{"compound": "orthorhombic NbPtB", "space_group": "#62", "method": "r²SCAN", "bulk modulus [GPa]": 264}
{"compound": "NaCl-type SnSe", "lab value": "SnSe (alpha-SnSe, GeS type, orthorhombic Pnma): bulk modulus = 31.1 GPa (synchrotron powder XRD in DAC)", "method": "GGA-PBEsol", "bulk modulus [GPa]": 56}
{"compound": "B2 BePd", "space_group": "Pm-3m", "method": "GGA-PBE", "bulk modulus [GPa]": 176}
{"compound": "rhombohedral LiYTe2", "space_group": "#166", "method": "DFT-LDA", "bulk modulus [GPa]": 40}
{"compound": "CoRhAl3", "space_group": "P3m1", "method": "MACE-MPA-0 (machine-learned potential)", "bulk modulus [GPa]": 141}
{"compound": "hexagonal close-packed Re", "system": "under an applied pressure of 4 GPa", "lab value": "Re (P63/mmc) at ambient pressure: bulk modulus = 365 GPa (polycrystal, 298 K)", "method": "PET-OMAD-S (machine-learned potential)", "bulk modulus [GPa]": 343}
{"compound": "GaAl2PAs2", "space_group": "Cm", "method": "GFN1-xTB (tight binding)", "bulk modulus [GPa]": 65}
{"compound": "Ac2Au2ZnSn", "space_group": "Pmma", "method": "r²SCAN", "bulk modulus [GPa]": 65}
{"compound": "brucite MgH2O2", "space_group": "P-3m1", "lab value": "bulk modulus = 36.7 GPa (brucite (CdI2-type, trigonal), single crystal, 300 K, Brillouin spectroscopy)", "method": "PBE+D3(BJ)", "bulk modulus [GPa]": 56}
{"compound": "ErPt2B2C", "space_group": "I4/mmm", "method": "r²SCAN", "bulk modulus [GPa]": 221}
{"compound": "hexagonal BaHfN2", "space_group": "#194", "method": "r²SCAN", "bulk modulus [GPa]": 156}
{"compound": "CdZn2Se2Te", "space_group": "P3m1", "method": "Stillinger-Weber (force field)", "bulk modulus [GPa]": 63}
{"compound": "monoclinic Tl2Pt3SeS3", "space_group": "#8", "method": "r2SCAN+rVV10", "bulk modulus [GPa]": 80}
{"compound": "rhombohedral LaOF", "method": "PET-OMAD-S (machine-learned potential)", "bulk modulus [GPa]": 111}
{"compound": "alpha-quartz SiO2", "lab value": "bulk modulus = 36.6 GPa (quartz, isotropic polycrystalline average)", "method": "PET-OMAD-S (machine-learned potential)", "bulk modulus [GPa]": 34}
{"compound": "orthorhombic NbNiPd", "space_group": "#44", "method": "r²SCAN", "bulk modulus [GPa]": 211}
{"compound": "hexagonal ZrAl3C3", "space_group": "#187", "method": "r²SCAN", "bulk modulus [GPa]": 191}
{"compound": "hexagonal TaNbC2", "space_group": "#187", "method": "PET-MAD-S 1.6 (machine-learned potential)", "bulk modulus [GPa]": 245}
{"compound": "LiRh6B", "space_group": "R-3", "method": "r²SCAN", "bulk modulus [GPa]": 215}
{"compound": "hexagonal Yb3Mg3Al2Sn", "space_group": "#189", "method": "r²SCAN", "bulk modulus [GPa]": 46}
{"compound": "3R-CuInO2", "method": "GGA-PBEsol", "bulk modulus [GPa]": 135}
{"compound": "tetragonal PdUO4", "space_group": "#139", "method": "r2SCAN+rVV10", "bulk modulus [GPa]": 151}
{"compound": "hexagonal NbSb", "space_group": "#194", "method": "GGA-PBE", "bulk modulus [GPa]": 124}
{"compound": "CsCl-type ZrRu", "method": "GGA-PBE", "bulk modulus [GPa]": 183}
{"compound": "3C-GaP", "system": "(001) plane strained biaxially by +1.5%", "lab value": "unstrained GaP (zincblende, F-43m): bulk modulus = 88.7 GPa", "method": "GGA-PBEsol", "bulk modulus [GPa]": 79}
{"compound": "rhombohedral NaSbTe2", "space_group": "#166", "method": "GGA-PBEsol", "bulk modulus [GPa]": 31}
{"compound": "trigonal WMoC", "space_group": "#156", "method": "PET-OMat-S (machine-learned potential)", "bulk modulus [GPa]": 279}
{"compound": "K2NaInBi2", "space_group": "Pmc21", "method": "r2SCAN+rVV10", "bulk modulus [GPa]": 23}
{"compound": "Heusler Ni2ZnGe", "method": "r²SCAN", "bulk modulus [GPa]": 177}
{"compound": "tetragonal Li5AuBi2", "space_group": "#122", "method": "r2SCAN+rVV10", "bulk modulus [GPa]": 35}
{"compound": "rhombohedral VMo2B6", "space_group": "#166", "method": "PET-OMAD-S (machine-learned potential)", "bulk modulus [GPa]": 246}
{"compound": "rhombohedral CdZn(CO3)2", "space_group": "#148", "method": "r²SCAN", "bulk modulus [GPa]": 121}